{"compound": "GdTe", "space_group": "Fm-3m", "method": "r2SCAN+rVV10", "C_V at 50 K [J/(mol K)]": 26.6, "C_V at 100 K [J/(mol K)]": 41.2, "C_V at 200 K [J/(mol K)]": 47.4, "C_V at 298 K [J/(mol K)]": 48.8, "C_V at 600 K [J/(mol K)]": 49.6, "C_V at 1000 K [J/(mol K)]": 49.8}
{"compound": "Nb2GaC MAX phase", "space_group": "P63/mmc", "method": "PBEsol+DMFT", "Sommerfeld coefficient γ [mJ/(mol K²)]": 4.568}
{"compound": "HfCu6Al6", "space_group": "Immm", "method": "r²SCAN", "E_above_hull [meV atom⁻¹]": 0.0, "cohesive energy [eV atom⁻¹]": 4.28, "density of states at the Fermi energy [per eV per atom]": 0.30, "γ_band [mJ/(mol K²)]": 9.1, "volumetric mass density [g/cm³]": 6.71, "formation enthalpy with spin-orbit coupling [eV atom⁻¹]": -0.339}
{"compound": "SrCuIn5", "space_group": "Cmmm", "method": "PET-MAD, harmonic, at constant volume, on a structure that the potential relaxed and DFT didn't", "harmonic phonon heat capacity at 298 K calculated with a machine-learned potential [J/(mol K)]": 170.8}
{"compound": "tetragonal PrCr2Si2C", "space_group": "P4/mmm", "method": "r²SCAN", "C_V at 50 K [J/(mol K)]": 16.8, "C_V at 100 K [J/(mol K)]": 56.4, "C_V at 200 K [J/(mol K)]": 106.2, "C_V at 298 K [J/(mol K)]": 126.0, "C_V at 600 K [J/(mol K)]": 142.8, "C_V at 1000 K [J/(mol K)]": 147.0}
{"compound": "rhombohedral CaTiAs2", "space_group": "R-3m", "method": "r²SCAN", "E_above_hull [meV atom⁻¹]": 0.0, "cohesive energy [eV atom⁻¹]": 4.31, "density of states at the Fermi energy [per eV per atom]": 0.20, "γ_band [mJ/(mol K²)]": 1.92, "volumetric mass density [g/cm³]": 4.66}
{"compound": "Nd3MnBi5", "space_group": "P63/mcm", "method": "r2SCAN+rVV10", "E_above_hull [meV atom⁻¹]": 76, "density of states at the Fermi energy [per eV per atom]": 0.37, "γ_band [mJ/(mol K²)]": 7.83, "volumetric mass density [g/cm³]": 9.86, "net non-4f magnetic moment [μB per formula unit]": 3.87, "formation enthalpy with spin-orbit coupling [eV atom⁻¹]": -0.753}
{"compound": "amorphous Al45Si35Ti13Ba7 oxide", "method": "r2SCAN+rVV10", "remark": "a learned potential made the glass", "vibrational entropy S_vib at 300 K [k_B per atom]": 1.85, "ZPVE [meV atom⁻¹]": 91.6}
{"compound": "orthorhombic Sc5BiSb4", "space_group": "Immm", "method": "r2SCAN+rVV10", "E_above_hull [meV atom⁻¹]": 4, "cohesive energy [eV atom⁻¹]": 4.56, "density of states at the Fermi energy [per eV per atom]": 0.15, "γ_band [mJ/(mol K²)]": 3.5, "volumetric mass density [g/cm³]": 6.00, "formation enthalpy with spin-orbit coupling [eV atom⁻¹]": -1.073}
{"compound": "rhombohedral Sr2RuGa", "space_group": "R3m", "system": "at 4.5 GPa", "method": "PBEsol+DMFT", "Sommerfeld coefficient γ [mJ/(mol K²)]": 10.288}
{"compound": "Ca2PtP2", "space_group": "C2/m", "method": "r²SCAN", "E_above_hull [meV atom⁻¹]": 57, "cohesive energy [eV atom⁻¹]": 4.55, "density of states at the Fermi energy [per eV per atom]": 0.27, "γ_band [mJ/(mol K²)]": 3.15, "volumetric mass density [g/cm³]": 5.31, "formation enthalpy with spin-orbit coupling [eV atom⁻¹]": -1.222}
{"compound": "monoclinic K2PuZrS4", "space_group": "P2/m", "method": "r²SCAN", "E_above_hull [meV atom⁻¹]": 23, "cohesive energy [eV atom⁻¹]": 4.66, "density of states at the Fermi energy [per eV per atom]": 0.40, "γ_band [mJ/(mol K²)]": 7.52, "volumetric mass density [g/cm³]": 4.49, "formation enthalpy with spin-orbit coupling [eV atom⁻¹]": -1.841}
{"compound": "orthorhombic PdSn4", "space_group": "Ccce", "method": "r²SCAN", "C_V at 50 K [J/(mol K)]": 68.5, "C_V at 100 K [J/(mol K)]": 104.5, "C_V at 200 K [J/(mol K)]": 119.0, "C_V at 298 K [J/(mol K)]": 122.0, "C_V at 600 K [J/(mol K)]": 124.0, "C_V at 1000 K [J/(mol K)]": 124.5}
{"compound": "Zr2Ta2C3", "space_group": "C2/m", "method": "a learned potential, harmonic, on a structure that the potential relaxed and DFT didn't", "upper-to-lower edge frequency ratio of the lowest phonon band gap (machine-learning potential, 1 if no gap)": 1.96, "zero-point vibrational energy (ZPVE) from a machine-learning interatomic potential [meV atom⁻¹]": 68.5, "vibrational entropy at 298 K from a machine-learning potential [J/(mol K)]": 135.8}
{"compound": "orthorhombic Na4Mn2O5", "space_group": "Fddd", "method": "r2SCAN+U", "C_V at 50 K [J/(mol K)]": 21, "C_V at 100 K [J/(mol K)]": 87, "C_V at 200 K [J/(mol K)]": 180, "C_V at 298 K [J/(mol K)]": 222, "C_V at 600 K [J/(mol K)]": 260, "C_V at 1000 K [J/(mol K)]": 268}
{"compound": "monoclinic BaYCoMnO5", "space_group": "Pm", "method": "r²SCAN", "E_above_hull [meV atom⁻¹]": 70, "cohesive energy [eV atom⁻¹]": 5.74, "density of states at the Fermi energy [per eV per atom]": 0.11, "γ_band [mJ/(mol K²)]": 2.25, "volumetric mass density [g/cm³]": 6.14}
{"compound": "rhombohedral VRh4Ge2", "space_group": "R-3m", "method": "r²SCAN", "E_above_hull [meV atom⁻¹]": 36, "cohesive energy [eV atom⁻¹]": 5.37, "density of states at the Fermi energy [per eV per atom]": 0.26, "γ_band [mJ/(mol K²)]": 4.27, "volumetric mass density [g/cm³]": 9.86}
{"compound": "NbMoTe4", "space_group": "P-3m1", "method": "PBEsol+DMFT", "Sommerfeld coefficient γ [mJ/(mol K²)]": 10.332}
{"compound": "tetragonal Cd4OF6", "space_group": "P42/nmc", "method": "r²SCAN", "vibrational entropy at 50 K [J/(mol K)]": 28, "vibrational entropy at 100 K [J/(mol K)]": 94, "vibrational entropy at 200 K [J/(mol K)]": 217, "vibrational entropy at 298 K [J/(mol K)]": 308, "vibrational entropy at 600 K [J/(mol K)]": 487, "vibrational entropy at 1000 K [J/(mol K)]": 625}
{"compound": "monoclinic Eu3Ge2As4", "space_group": "P21/c", "method": "r2SCAN+rVV10", "E_above_hull [meV atom⁻¹]": 0.0, "cohesive energy [eV atom⁻¹]": 4.05, "density of states at the Fermi energy [per eV per atom]": 0.40, "γ_band [mJ/(mol K²)]": 8.46, "volumetric mass density [g/cm³]": 6.57}
{"compound": "rhombohedral Ta2WN3", "space_group": "R32", "method": "PBEsol", "isotropically averaged linear thermal expansion coefficient (TEC) at 300 K [×10⁻⁶ K⁻¹]": 4.825, "mean Gruneisen parameter ⟨γ⟩ (300 K)": 1.778, "molar heat capacity at constant pressure and 300 K [J/(mol K)]": 116.76, "entropy at 298.15 K [J/(mol K)]": 111.96}
{"compound": "rhombohedral ordered Ga0.5Al0.5Sb", "space_group": "R3m", "method": "PET-OMAD-S (machine-learned potential)", "entropy at 298.15 K [J/(mol K)]": 73.74}
{"compound": "orthorhombic LaTe3", "space_group": "Cmcm", "method": "PBEsol+SOC", "superconducting energy gap [meV]": 0.11, "London penetration length [nm]": 44, "coherence length in the superconducting state [nm]": 1700, "electronic specific heat coefficient γ including electron-phonon enhancement [mJ/(K² mol of formula units)]": 3.1, "total density of states at E_F (spin up + spin down) [per eV per atom]": 0.22, "intraband plasma frequency Ω_p [eV]": 5.4, "observed": "Sommerfeld coefficient 1.1 mJ/(mol K²) (with the Fermi surface partly gapped by charge-density waves, from 1.9 to 3.7 K, from the heat capacity, on a single crystal)"}
{"compound": "orthorhombic AlVO4", "space_group": "Cmcm", "method": "r²SCAN", "isotropically averaged linear thermal expansion coefficient (TEC) at 300 K [×10⁻⁶ K⁻¹]": 4.929, "mean Gruneisen parameter ⟨γ⟩ (300 K)": 0.667, "molar heat capacity at constant pressure and 300 K [J/(mol K)]": 101.28, "entropy at 298.15 K [J/(mol K)]": 81.30}
{"compound": "Sc3Mg6Ag", "space_group": "P21/m", "method": "r²SCAN", "E_above_hull [meV atom⁻¹]": 33, "cohesive energy [eV atom⁻¹]": 2.57, "density of states at the Fermi energy [per eV per atom]": 0.55, "γ_band [mJ/(mol K²)]": 13.0, "volumetric mass density [g/cm³]": 2.92}
{"compound": "hexagonal MoP", "space_group": "P63/mmc", "method": "PET-OMAD-S (machine-learned potential)", "entropy at 298.15 K [J/(mol K)]": 48.04}
{"compound": "hexagonal LaCo", "space_group": "P63/mmc", "system": "+1% biaxial strain in the (0001) plane", "method": "PBEsol+DMFT", "Sommerfeld coefficient γ [mJ/(mol K²)]": 16.804}
{"compound": "orthorhombic V12AlAs3", "space_group": "Pmmm", "method": "r²SCAN", "E_above_hull [meV atom⁻¹]": 27, "cohesive energy [eV atom⁻¹]": 4.70, "density of states at the Fermi energy [per eV per atom]": 1.10, "γ_band [mJ/(mol K²)]": 41.6, "volumetric mass density [g/cm³]": 6.78}
{"compound": "Y3PdCd3Ge2", "space_group": "P-62m", "method": "r²SCAN", "E_above_hull [meV atom⁻¹]": 0.0, "cohesive energy [eV atom⁻¹]": 3.82, "density of states at the Fermi energy [per eV per atom]": 0.27, "γ_band [mJ/(mol K²)]": 5.76, "volumetric mass density [g/cm³]": 7.25}
{"compound": "orthorhombic Co5RuAl6", "space_group": "Cmmm", "method": "r²SCAN", "E_above_hull [meV atom⁻¹]": 0.0, "cohesive energy [eV atom⁻¹]": 4.86, "density of states at the Fermi energy [per eV per atom]": 0.21, "γ_band [mJ/(mol K²)]": 6.0, "volumetric mass density [g/cm³]": 6.60}
{"compound": "rhombohedral TaVW5Re", "space_group": "R3m", "method": "a learned potential, harmonic, at constant volume, without any electrons' part, on a structure that the potential relaxed and DFT didn't", "harmonic phonon heat capacity at 298 K calculated with a machine-learned potential [J/(mol K)]": 187.2}
{"compound": "hcp Rh", "method": "PBEsol", "softest optical mode frequency at q = 0 (negative if unstable) [cm^-1]": 158.3, "isotropically averaged linear thermal expansion coefficient (TEC) at 300 K [×10⁻⁶ K⁻¹]": 7.671, "CTE perpendicular to c at 300 K [×10⁻⁶ K⁻¹]": 7.376, "c-axis coefficient of thermal expansion (CTE) at 300 K [×10⁻⁶ K⁻¹]": 8.261, "mean Gruneisen parameter ⟨γ⟩ (300 K)": 2.259, "molar heat capacity at constant pressure and 300 K [J/(mol K)]": 24.97, "observed": "Rh (Fm-3m): linear thermal expansion coefficient 8 10⁻⁶/K (273 to 373 K), heat capacity 25.4 J/(mol K) (283 to 373 K, mean over the range); Rh (close-packed, Fm-3m): Grüneisen parameter 2.3; Rh (fcc (A1), Fm-3m): linear thermal expansion coefficient 8.5 10⁻⁶/K (273 to 373 K); Rh (fcc, Fm-3m): linear thermal expansion coefficient 8.3 10⁻⁶/K (293 to 373 K)"}